{"compound": "C₁₄H₁₆N₂S", "space_group": "P1̄, No. 2", "method": "hybrid DFT (HSE06)", "calculated direct band gap [eV]": 4.15, "calculated band gap including spin-orbit coupling [eV]": 4.04}
{"compound": "AuZrP2", "space_group": "P4/nmm", "system": "on the lattice of CuZrP2", "method": "SCAN", "DOS near EF (about ±0.2 eV) [states/eV per atom]": 0.314}
{"compound": "Sr2ScGaS5", "space_group": "Cmc21", "system": "at 300 K", "method": "DFT (r2SCAN)", "lattice thermal conductivity (kL) [W/m-K]": 2.6, "isotopically pure κph [W/m-K]": 2.6, "lattice thermal conductivity of a polycrystal with 100 nm grains [W/m-K]": 1.9, "thermal diffusivity α (lattice only) [mm²/s]": 1.5, "volumetric heat capacity at constant volume [MJ/(m³ K)]": 1.66, "heat-capacity-weighted anharmonic phonon linewidth as a percentage of frequency": 1.7}
{"compound": "NbNi", "space_group": "P4/mmm", "system": "(110) surface, 9.6 Å film", "method": "hybrid DFT (HSE06)", "DOS near EF (about ±0.2 eV) [states/eV per atom]": 0.727}
{"compound": "GaVO₄", "space_group": "I4̄, No. 82", "method": "DFT (r2SCAN)", "lowest q = 0 optical phonon frequency ν_opt (minus sign if imaginary) [1/cm]": 85.55}
{"compound": "Y15Si9C", "space_group": "P63mc", "method": "DFT (r2SCAN)", "formation energy per atom [eV per atom]": -0.8}
{"compound": "V₅Fe₄B₂", "space_group": "Cmmm, No. 65", "system": "j: 0.4, double counting: fixed, bands: r2scan, kelvin: 600", "method": "r2SCAN+DMFT at 600 K with J = 0.4 eV and a fixed double counting, paramagnetic", "charge gap of the paramagnetic DMFT solution [eV]": 0.0, "m*/m_DFT from DMFT": 1.46, "DMFT electronic specific heat coefficient per formula unit [mJ/(mol K²)]": 70.5, "DMFT long-time local moment along one axis in the paramagnetic state, maximum over sites [μB]": 0.43, "largest instantaneous local magnetic moment along one axis from DMFT [μB]": 1.75}
{"compound": "Ni6Pd2Sn3Sb", "space_group": "Pmm2", "method": "PBEsol+SOC", "DOS near EF (about ±0.4 eV) [states/eV per atom]": 0.656}
{"compound": "Ta2Nb7", "space_group": "C2/m", "method": "HSE12s", "calculated VBM–CBM gap [eV]": 0.0}
{"compound": "RbPbBr₂Cl", "space_group": "I4/mcm, No. 140", "method": "r2SCAN+rVV10", "size of the Cl NMR quadrupolar coupling CQ [MHz]": 16.5, "highest ν_NQR(Cl) [MHz]": 8.26}
{"compound": "ilmenite-type NiMnO3", "space_group": "R-3", "system": "(0001) surface, ending in Ni over 3 O, from the bulk band edges", "method": "hybrid DFT (HSE06)", "surface ionization energy [eV]": 6.3}
{"compound": "WCoP₂", "space_group": "P6₃/mmc, No. 194", "method": "DFT (r2SCAN)", "remark": "metallic, and in good metals electrons carry most of the heat", "κel at 300 K from the Wiedemann–Franz relation [W/m-K]": 28, "K/μ": 1.68, "speed of longitudinal sound waves [km/s]": 6.52, "transverse elastic wave velocity vt [km/s]": 3.75, "average acoustic velocity [km/s]": 4.17, "T_Debye [K]": 526, "glass limit of κ_lat [W/m-K]": 1.4}
{"compound": "AuGaO₂", "space_group": "R3̄m, No. 166", "system": "(011̄5) surface, top layer half a layer of Au, then O", "method": "DFT (r2SCAN)", "outward relaxation of surface Au atoms relative to the slab center [Å]": -0.23}
{"compound": "CaYO₂(O₂)", "space_group": "Cm, No. 8", "method": "DFT (r2SCAN)", "net magnetization [μB/atom]": 0.0}
{"compound": "B2 HfCo", "space_group": "Pm3̄m, No. 221", "method": "r2SCAN+rVV10", "formation energy per atom [eV per atom]": -0.4, "expt.": "formation enthalpy = -85.7 kJ/mol (by direct synthesis calorimetry)"}
{"compound": "Y₄B₃", "space_group": "Pmma, No. 51", "method": "DFT (r2SCAN)", "V/N [A^3/atom]": 20}
{"compound": "Ag₂AlBSe₄", "space_group": "I4̄, No. 82", "method": "DFT (r2SCAN)", "remark": "signs depend on the cell's orientation", "r41 Pockels coefficient [pm/V]": -2.13, "r63 Pockels coefficient [pm/V]": -1.62, "r51 Pockels coefficient [pm/V]": 0.83, "r13 Pockels coefficient [pm/V]": 0.54}
{"compound": "In₀.₂₅Al₀.₆₂₅Ga₀.₁₂₅As/Al₀.₂₅Ga₀.₇₅As₀.₃₇₅P₀.₆₂₅ heterojunction grown on GaAs(001)", "method": "HSE06 + spin-orbit coupling", "CBO (second layer − the first layer) [eV]": -0.0955, "VBO (first layer − the second layer) [eV]": 0.0828, "calculated Eg(first layer) [eV]": 1.79, "calculated Eg(second layer) [eV]": 1.78}
{"compound": "pyrochlore Bi₂Sn₂O₇", "system": "-2% equibiaxial strain in (110)", "method": "r2SCAN+D3(BJ)", "calculated minimum direct energy gap [eV]": 3.429}
{"compound": "HfZr₂S₃Se₃", "space_group": "P3m1, No. 156", "method": "r2SCAN+D3(BJ)", "lowest q = 0 optical phonon frequency ν_opt (minus sign if imaginary) [1/cm]": 19.67}
{"compound": "MoS₀.₂₂₉Se₁.₇₇₁", "space_group": "R3m, No. 160", "system": "random solid solution", "method": "r2SCAN+rVV10", "alloy formation energy relative to the end members [meV per atom]": 0.7, "interaction parameter Ω [eV per shared site]": 0.011, "crystal density [g/cc]": 6.61, "excess volume relative to Vegard's law [%]": 0.2}
{"compound": "Cu₂IrO₆", "space_group": "Pnnm, No. 58", "method": "DFT (r2SCAN)", "Fermi-level density of states [per eV per atom]": 0.51}
{"compound": "O-terminated diamond (100)–ScAl₃ interface", "method": "DFT (r2SCAN)", "interfacial energy γ [J/m^2]": -4.46}
{"compound": "Pt(001) on SrF2(110) (fluorite structure)", "method": "r2SCAN+rVV10", "remark": "this method failed a lab check: a work of adhesion's change between two substrates", "work of interfacial separation per unit area [J/m^2]": 0.59, "adhesion energy Wad (capped at twice the metal's surface energy) [J/m^2]": 0.59, "θc [degrees]": 140}